## TiNbH₄ in #123
PBE results
density of states within about 0.4 eV of the Fermi level: 0.407 states/eV per atom
shear modulus (Hill average): 55.67 GPa
Young's modulus (Hill average): 149.5 GPa
highest zone-centre vibration of the computed cell: 1359 cm⁻¹
energy of mixing from TiH2 and NbH2 in the Fm-3m structure: -1.209 meV/atom
Poisson's ratio (Hill average): 0.343

## hcp magnesium in #194
RPBE results
density of states within about 0.4 eV of the Fermi level: 0.394 states/eV per atom
Drude plasma energy (mean over directions): 7.617 eV
Drude plasma energy (in the basal plane): 7.346 eV
Drude plasma energy (along c): 8.132 eV
resistivity times mean free path, ρλ (mean over directions): 9.910 10⁻¹⁶ Ω m²
resistivity times mean free path, ρλ (in the basal plane): 10.34 10⁻¹⁶ Ω m²

## gray antimony (Sb), Sn substitutional, +1.5% (0001) epitaxial strain, dopant fraction 1/32
PBEsol results
density of states within about 0.4 eV of the Fermi level: 0.292 states/eV per atom

## TaNb₃C₃ in #160, Ti at the Nb position (site 2 of 3), biaxially strained by +1.5% in the ordered crystal's own (0001) plane, 1 out of 12
r²SCAN+SOC results
density of states within about 0.4 eV of the Fermi level: 0.403 states/eV per atom

## B2 rhodium aluminide
LDA (VWN) results
density of states within about 0.4 eV of the Fermi level: 0.287 states/eV per atom

## NiBiSe in #198, fixed PtBiSe cell
LDA results
density of states within about 0.4 eV of the Fermi level: 0.549 states/eV per atom

## rock-salt TiC in Fm-3m
r²SCAN results
density of states within about 0.4 eV of the Fermi level: 0.140 states/eV per atom
Drude plasma energy (mean over directions): 3.809 eV
resistivity times mean free path, ρλ (mean over directions): 23.39 10⁻¹⁶ Ω m²

## IrCo₂ in #71
revPBE results
density of states within about 0.4 eV of the Fermi level: 1.407 states/eV per atom
largest spin moment on one atom: 1.318 μB

## Nb4AsP3 in Pmm2, Te substituting for As, 1 in 4
WC results
density of states within about 0.4 eV of the Fermi level: 0.296 states/eV per atom

## Heusler LiAg₂Sn
PBEsol results
density of states within about 0.4 eV of the Fermi level: 0.227 states/eV per atom

## AlB2-type yttrium diboride
MS2 results
density of states within about 0.4 eV of the Fermi level: 0.303 states/eV per atom

## LiLa in P4/mmm
PBEsol results
density of states within about 0.4 eV of the Fermi level: 1.322 states/eV per atom
shear modulus (Hill average): 11.70 GPa
Young's modulus (Hill average): 30.35 GPa
highest zone-centre vibration of the computed cell: 320.2 cm⁻¹
Poisson's ratio (Hill average): 0.297
longitudinal speed of sound in a polycrystal: 3.049 km/s

## Mn₅Sn₃ in #193
MS2 results
density of states within about 0.4 eV of the Fermi level: 0.549 states/eV per atom
spin polarisation near the Fermi level: -44.53 %
largest spin moment on one atom: 3.577 μB

## α-tin
PBEsol results
density of states within about 0.4 eV of the Fermi level: 0.088 states/eV per atom
shear modulus (Hill average): 21.89 GPa
Young's modulus (Hill average): 55.91 GPa
elastic constant C11: 62.30 GPa
elastic constant C12: 31.54 GPa
elastic constant C44: 27.74 GPa
observed: C11 69 GPa (inelastic neutron scattering), C12 29.3 GPa (semiconducting form), C44 36 GPa (gray tin (α), single crystal); Sn (I41/amd): Young's modulus 55 GPa (298 K); Sn (tetragonal, I41/amd): shear modulus 18 GPa (298 K)

## Zr₂CN in #166, neutral C-site vacancy, supercell of 28 atoms
PBEsol results
density of states within about 0.4 eV of the Fermi level: 0.267 states/eV per atom

## Al₃Cu in #221
PBEsol results
density of states within about 0.4 eV of the Fermi level: 0.350 states/eV per atom
shear modulus (Hill average): 39.96 GPa
Young's modulus (Hill average): 105.9 GPa
highest zone-centre vibration of the computed cell: 340.2 cm⁻¹
Poisson's ratio (Hill average): 0.325
longitudinal speed of sound in a polycrystal: 6.153 km/s